Q: What does r2SCAN+rVV10 give for RbNa2CuS2 (I4/mmm)?
A: The ⟨V_Bader⟩(Rb) is 31.9 Å^3, the ⟨V_Bader⟩(Na) is 10.1 Å^3, the ⟨V_Bader⟩(Cu) is 21.8 Å^3 and the ⟨V_Bader⟩(S) is 42.5 Å^3.

Q: What does r2SCAN+rVV10 give for the Cd₂TeSe (101̄2) surface (P3m1) (terminated by a half-occupied layer of Cd, with Se beneath, from the bulk band edges)?
A: The surface ionization potential (IP) is 5.72 eV.

Q: What does r2SCAN give for YGaGe (Cc)?
A: The N(EF) is 0.11 per eV per atom.

Q: What does r2SCAN+U+rVV10 give for WNaCl₆ (C2/c)?
A: The absolute value of the spin moment μS at the W site (SOC included) is 0.61 Bohr magnetons.

Q: What does MACE-MPA-0 (machine-learned potential) give for Ca2NiCd3Ga4 (P-4m2)?
A: The incompressibility is 46 GPa.

Q: What does r2SCAN give for RhLi₈O₆ (R3̄)?
A: The formation energy from the elements is -1.81 eV atom⁻¹.

Task: estimate the r2SCAN result for Al₂ZnPt₂ (P4/mbm).
Answer: ρλ along the worst axis 15.7 ×10⁻¹⁶ Ω m²

Q: What does r2SCAN give for Cu₂SrGe (P6₃/mmc)?
A: The absorptive part of the interband relative permittivity at 0.5 eV is 24, the absorptive part of the interband relative permittivity at 0.75 eV is 15, the absorptive part of the interband relative permittivity at 1 eV is 17, the absorptive part of the interband relative permittivity at 1.25 eV is 15, the absorptive part of the interband relative permittivity at 1.5 eV is 12 and the absorptive part of the interband relative permittivity at 2 eV is 12.

Q: What does PET-OMat-S (machine-learned potential) give for CdPt₃ (P6̄m2)?
A: The shear modulus (VRH average) is 41.28 GPa, the VRH-averaged elastic modulus E is 115.3 GPa, the elastic tensor component C11 is 239.1 GPa, the elastic tensor component C12 is 153.4 GPa, the elastic tensor component C13 is 147.7 GPa and the elastic tensor component C33 is 299.5 GPa.

Q: What does PBEsol give for TbCuAs2 (P4/nmm)?
A: The a-axis length is 3.881 Å, the c is 9.516 Å, the theoretical density is 8.625 g/cm3, the mean nearest-neighbour (NN) spacing is 2.650 Å, the shortest Tb–neighbor distance in the first coordination shell is 2.907 Å and the distance from terbium to the furthest atom in its first coordination sphere is 3.159 Å.
As measured, it has a = 3.901 Å (powder X-ray diffraction).

Q: What does r2SCAN give for Sn₂Ga₃ZnY₃ (P6̄2m)?
A: The plasma frequency ωp is 3.09 eV, the rms electron group velocity at EF is 4.77 ×10⁵ m/s, the product of resistivity and mean free path is 26.8 ×10⁻¹⁶ Ω m², the lowest Drude plasma frequency is 2.96 eV, the ωp,max is 3.15 eV and the resistivity × MFP along the best axis is 26.3 ×10⁻¹⁶ Ω m².

Q: What does r2SCAN+rVV10 with HSE06 band edges give for I4/mcm AgAuF4(112) on R3m InSe(0001)?
A: The valence band offset (AgAuF₄ relative to InSe) is -1.70 eV and the conduction band offset (AgAuF₄ relative to InSe) is -0.53 eV.

Q: What does PBEsol give for CaKClBr₂ (Cmcm)?
A: The conduction-band effective mass is 0.75 m₀.

Task: estimate the r2SCAN result for Cr₈MnZn₃Se₁₆ (R3m).
Answer: average Bader charge of Zn 0.85 e, average Bader charge of Mn 1.15 e, average Bader charge of Cr 1.28 e and average Bader charge of Se -0.87 e

Q: What does PBEsol give for WLuN₃ (Ama2)?
A: The static εr is 21.4.

Q: What does r2SCAN give for pyrochlore bismuth zirconate?
A: The average Bader charge of Bi is 2.02 e, the average Bader charge of Zr is 2.69 e and the average Bader charge of O is -1.35 e.

Task: estimate the optB86b-vdW result for Sn₂CuSrSi (I4mm) (at the lattice parameters of SrPtSn₂Si).
Answer: N(E) within ~0.2 eV of EF 0.243 states/eV per atom

Q: What does r2SCAN give for Zn₃AuAgCu (P2₁/m)?
A: The DOS(EF) (with SOC) is 0.27 per eV per atom.

Task: estimate the r2SCAN+U result for TlNp2Br8 (P-1).
Answer: calculated band gap with SOC 0.00 eV

Q: What does r2SCAN+rVV10 give for methylammonium hexafluorosilicate (C₂H₁₂F₆N₂Si) (C2/c)?
A: The per-atom electron population of the occupied C(2p) states is 3.2, the occupied C 2p band center relative to the valence band maximum is -2.63 eV, the per-atom electron population of the occupied F(2p) states is 5.7 and the occupied F 2p band center relative to the valence band maximum is -1.76 eV.

Q: What does r2SCAN give for Ir₂RhSi₂ (P3̄m1)?
A: The CIE 1976 lightness is 75, the a* value is -1, the b* value is 2 and the CIELAB chroma C* is 3.

Q: What does r2SCAN+U shifted to the HSE06 gap give for V₃CrMg₂O₁₁ (P1̄)?
A: The static refractive index n(0) is 2.07, the high-frequency relative permittivity is 4.27, the refractive index at 589 nm is 2.13, the birefringence in the long-wavelength limit is 0.093, the birefringence value (Δn) at λ = 589 nm is 0.104 and the Abbe's number is 21.

Task: estimate the r2SCAN result for Ca2PdZn3Ga4 (P-4m2).
Answer: bare intraband plasma frequency ħω_p 6.01 eV, lowest of the three principal unscreened plasma energies 4.89 eV, position of the lowest plasmon resonance 13.07 eV, plasmonic quality factor −ε1/ε2 at 633 nm 1.1, absorptance averaged over the solar spectrum in the opaque limit 30 % and visible transmittance T_vis at a film thickness of 10 nm 34 %

Task: estimate the r2SCAN + spin-orbit coupling result for BeN₂H₆Cl₂ (P2₁/c).
Answer: valence-band spin-splitting energy 0.00 meV, linear spin-splitting coefficient for holes 0.00 eV Å, magnitude of the conduction-band spin splitting 0.00 meV and spin-splitting strength α in the conduction band 0.00 eV Å